## LiBTe2 in #122
r²SCAN+rVV10 results
remark: without LO-TO splitting
top optical phonon: 545 cm⁻¹

## La3YN in #221
DFT-PBEsol results
bulk modulus: 57 GPa

## Fe2PtPd in #47
DFT-PBE results
density of states within about 0.2 eV of the Fermi level: 0.630 states/eV per atom
mean Fermi velocity: 4.544 10⁵ m/s
spin polarisation near the Fermi level: -49.61 %
largest spin moment on one atom: 2.912 μB

## Ti3O2S4 in #12
DFT-r2SCAN results
density: 3.04 g/cm³
energy above competing phases: 40 meV/atom
cohesive energy: 5.57 eV/atom

## WTe2 in #62
DFT-r2SCAN results
net moment: 0.00 μB per atom

## HfTi2VSi4 in #25
DFT-PBE results
volume: 15.4 Å³ per atom

## rutile TiO2, NM calculation
DFT-PBE results
volume: 10.7 Å³ per atom
measured: TiO2 (P42/mnm): volume 10.40 Å³/atom (diffraction)

## SrZrO3 in #8
vdW-DF2 results
remark: doubtful
hole mass (harmonic mean over directions): 7.779 m_e

## monoclinic TiO in C2/m, no spin
r²SCAN+U results
density: 4.91 g/cm³
states at Fermi level: 0.193 per eV per atom
measured: TiO (α, monoclinic, C2/m): density 4.93 g/cm³ (theoretical density)

## cooperite (PtS), under uniaxial strain of +3% in the [001] direction, other dimensions fixed
HSE06@PBE results
theoretical band gap: 1.30 eV
measured: unstrained PtS (P42/mmc): band gap 0.64 eV (thermal gap)

## ZrCuGeAs in #129
DFT-r2SCAN results
theoretical band gap: 0.00 eV

## Tb4MgO4Cl6 in #164
DFT-r2SCAN results
density: 4.95 g/cm³
energy above competing phases: 5 meV/atom